formula & symmetry & system & functional & formation energy [eV/atom] & observed \\
\hline
CsRb$_{2}$AsF$_{6}$ & R3 & - & mBEEF & -2.71 & - \\
LiSbTe$_{2}$ & R$\bar{3}$m & - & r2SCAN+rVV10 & -0.50 & - \\
Sr$_{0.5}$Y$_{0.5}$B$_{6}$ & Pm$\bar{3}$m & randomly mixed alloy & DFT-r2SCAN & -0.50 & - \\
CoNi$_{2}$Ga$_{4}$ & I4/mmm & - & DFT-r2SCAN & -0.28 & - \\
Zn$_{2}$SbFe$_{3}$O$_{8}$ & R$\bar{3}$m & - & DFT-PBEsol & -1.29 & - \\
Na2Ta7Nb2C9 & I4/mmm & - & revTPSS & -0.56 & - \\
TiMoGe4 & C2/m & - & DFT-r2SCAN & -0.18 & - \\
CuAl$_{2}$O$_{4}$ & Fd$\bar{3}$m & - & DFT-r2SCAN & -2.51 & formation enthalpy = -1824 kJ/mol (powder, DSC of the reaction with CO) \\
CdICl$_{2}$ & P$\bar{1}$ & - & r2SCAN+rVV10 & -1.01 & - \\
ScPd2Ge & Cmcm & - & DFT-r2SCAN & -0.85 & - \\
Mg$_{5}$InSi & P4/mmm & - & DFT-r2SCAN & -0.06 & - \\
Cs$_{3}$Tb$_{2}$YSe$_{6}$ & C2/m & - & r2SCAN+rVV10 & -2.04 & - \\
La$_{3}$In$_{3}$Si & Imm2 & - & PET-OMat-S (machine-learned potential) & -0.52 & - \\
Hg$_{3}$(SeO$_{4}$)(TeO$_{3}$)$_{2}$ & P2$_{1}$ & - & r2SCAN+rVV10 & -0.81 & - \\
Rb$_{2}$Sn$_{2}$BiP & P3m1 & - & r2SCAN+rVV10 & -0.35 & - \\
Si2SeS & P21/m & - & r2SCAN+rVV10 & -0.21 & - \\